{"formula": "BaSbP", "sg": "P21/m", "xc": "r2SCAN+rVV10", "field gradient Vzz (Ba) [×10²¹ V/m²]": 2.81, "field gradient's asymmetry (Ba)": 0.45, "quadrupole coupling size (Ba) [MHz]": 16.0, "highest NQR line (Ba) [MHz]": 8.28, "field gradient Vzz (Sb) [×10²¹ V/m²]": -38.4, "field gradient's asymmetry (Sb)": 0.05}
{"formula": "intermetallic Cu7Zn2(10-10) surface", "sg": "P-62m", "case": "slab thickness = 12.0 Å", "xc": "GAM", "density of states within about 0.2 eV of the Fermi level [states/eV per atom]": 0.347}
{"formula": "Pr2SiO4Te", "sg": "Pbcm", "measured": "volume = 16.14 Å³/atom (diffraction)", "xc": "r2SCAN", "volume [Å³/atom]": 16.4}
{"formula": "yttrium indium silicide Y5InSi2", "sg": "I4/mcm", "xc": "r2SCAN", "field gradient Vzz (In) [×10²¹ V/m²]": -1.01, "field gradient's asymmetry (In)": 0.00, "quadrupole coupling size (In) [MHz]": 18.9, "highest NQR line (In) [MHz]": 3.15, "field gradient Vzz (Si) [×10²¹ V/m²]": 2.29, "field gradient's asymmetry (Si)": 0.33}